Calculated properties

CsTlC4 (Immm) / r²SCAN+rVV10 / density 4.82 g/cm³ / energy above competing phases 58 meV/atom / cohesive energy 5.71 eV/atom / states at Fermi level 0.36 per eV per atom
MgTi$_{2}$CN$_{2}$ (#164) / r2SCAN meta-GGA / density 4.47 g/cm³ / energy above competing phases 34 meV/atom / cohesive energy 6.06 eV/atom / states at Fermi level 0.09 per eV per atom
K7Sr2P (P-3m1) / r²SCAN, for the best-conducting or the mean polarisation / energy of the lowest plasmon for the best-conducting or the mean polarisation 2.52 eV
FeSbS (#14) / DFT (PBEsol) / volume 16.0 Å³ per atom [experimental value: volume 16.59 Å³/atom (diffraction)]
Co$_{4}$GeSi$_{3}$ (#146) / GFN1-xTB (tight binding) / volume 11.6 Å³ per atom
Nb$_{2}$SSe$_{3}$ (#156) / GFN1-xTB (tight binding) / lowest optical phonon at the zone centre (negative if imaginary) -38.25 cm⁻¹
RbNa$_{2}$Au$_{3}$P$_{2}$ (#166) / r²SCAN+rVV10 (remark: without LO-TO splitting) / top optical phonon 357 cm⁻¹
Li$_{2}$InSn$_{4}$ (#127) / phonons alone in r²SCAN, at 300 K / mean free path of electrons at 300 K in r2SCAN 7.0 nm